Computed values

At the PET-OMAD-S (machine-learned potential) level, CaCd₂P₂ [C2/m, no. 12] shows a K0 of 61 GPa. According to GGA-PBEsol, GaP (at 2 GPa) has a K0 of 93 GPa. Measurements on GaP (F-43m) at ambient pressure find a bulk modulus of 89.8 GPa (adiabatic, ultrasonic). According to r²SCAN, NiAs-type BaO [P63/mmc] has a K0 of 75 GPa. In experiments on BaO (Fm-3m), the bulk modulus is 72 GPa (powder). At the MACE-MPA-0 (machine-learned potential) level, spinel CdIn2O4 [Fd-3m] shows a K0 of 125 GPa. According to GGA-PBE, rock-salt PbSe [Fm3̄m, no. 225] has a K0 of 47 GPa. Experimentally, it has a bulk modulus of 50 GPa. According to SevenNet-0 (machine-learned potential), NbMoHfC [P6̄m2, no. 187] has a K0 of 164 GPa. According to r2SCAN+U, KAcFe₂O₆ [Fm3̄m, no. 225] has a K0 of 165 GPa. At the GGA-PBEsol level, Sr5Pb3 [I4/mmm] shows a K0 of 25 GPa. At the r²SCAN level, ScAgSn [P6̄2m, no. 189] shows a K0 of 87 GPa. At the r²SCAN level, Ta₂OsIr [I4/mmm, no. 139] shows a K0 of 296 GPa. At the r²SCAN level, EuGeSi [I41md] shows a K0 of 59 GPa. At the GGA-PBEsol level, InPS₄ [I4̄, no. 82] shows a K0 of 21 GPa. At the r2SCAN+U level, cubic double perovskite Cs₂AgCrBr₆ shows a K0 of 28 GPa. At the GGA-PBE level, MoNiAs [Pnma] shows a K0 of 204 GPa. At the GGA-PBEsol level, gamma-CuBr [F-43m] shows a K0 of 55 GPa. Experiment gives CuBr (F-43m) a bulk modulus of 39 GPa (zincblende). According to PET-OMAD-S (machine-learned potential), β-LiAl [Fd-3m] has a K0 of 47 GPa.